First-principles data

As measured, CoO (Fm-3m) has a volume of 9.71 Å³/atom (diffraction). Within r2SCAN+U, CoO in P6<sub>3</sub>/mmc is found to have a cell volume per atom of 9.7 Å³/atom. Na5GaGe2 in P21/m was studied in r2SCAN meta-GGA, where its formation enthalpy equals -0.20 eV atom⁻¹. Within r2SCAN+rVV10, Ac<sub>3</sub>SbS<sub>3</sub> in R3c is found to have a D<sub>calc</sub> of 7.43 g/cm3 and an E<sub>coh</sub> of 5.57 eV atom⁻¹. Within Boltzmann equation in PET-MAD, on a structure that the potential relaxed and DFT didn't, BaTe<sub>2</sub>O<sub>5</sub> in P2<sub>1</sub>/c (temperature: 300) is found to have an avg. phonon linewidth/frequency (300 K, BTE, ML potential) of 8.7 %. Measurements on CuFe2O4 (spinel, I41/amd) find a density of 5.35 g/cm³ (slow-cooled). Within r2SCAN+rVV10, inverse spinel CuFe<sub>2</sub>O<sub>4</sub> in Imma is found to have a D<sub>calc</sub> of 5.48 g/cm3, an energy above the lowest-energy combination of other phases of 28 meV/atom and an E<sub>coh</sub> of 5.06 eV atom⁻¹. MgZnTe<sub>2</sub> in P3m1 was studied in PET-OMAD-S (machine-learned potential), where its cell volume per atom equals 30.6 Å³/atom. Within r2SCAN meta-GGA, MgAg<sub>7</sub> in P4/mmm is found to have a magnetization M of 0.00 μB/atom. wurtzite GaN (uniaxial strain ε = -3% along [0001]) was studied in DFT (PBEsol) (remark: doubtful), where its σ (uniaxial, tension positive) equals -10.57 GPa. Within r2SCAN0, rock salt KBr in Fm-3m is found to have a magnetization M of 0.00 μB/atom. LuAlF<sub>6</sub> in P2<sub>1</sub>/c was studied in HSE06 hybrid DFT, where its calculated direct band gap equals 9.73 eV. In experiments on SiO2 (P3221), the density is 2.6 g/cm³ (quartz, citrine variety) and the cohesive energy is 1851 kJ/mol, or 6.395 eV per atom (quartz, 0 K). Within r2SCAN meta-GGA, low quartz (SiO<sub>2</sub>) is found to have a D<sub>calc</sub> of 2.63 g/cm3, an energy above the lowest-energy combination of other phases of -390 meV/atom and an E<sub>coh</sub> of 6.47 eV atom⁻¹. wurtsalt ZnZrN<sub>2</sub> was studied in r2SCAN meta-GGA, where its energy gain from the polar distortion equals 88.7 meV/atom and its polarization switching barrier equals 88.7 meV/atom. rock-salt CsF in Fm-3m (-3% biaxial strain in the (001) plane) was studied in DFT (PBEsol), where its lowest optical phonon frequency at Γ (imaginary shown as negative) equals 87.93 1/cm. Mg<sub>2</sub>NiGa in Fm-3m was studied in DFT (PBEsol), where its calculated energy gap equals 0.00 eV. In the lab, MgC2 (P42/mnm) shows a density of 2.07 g/cm³ (tetragonal). MgC<sub>2</sub> in P4<sub>2</sub>/mnm was studied in HSE06 hybrid DFT, where its calculated direct band gap equals 4.01 eV, its D<sub>calc</sub> equals 2.10 g/cm3 and its energy above the lowest-energy combination of other phases equals 408 meV/atom. Within DFT-LDA, MgHgS2 in P-4m2 is found to have a lowest optical phonon frequency at Γ (imaginary shown as negative) of 54.61 1/cm.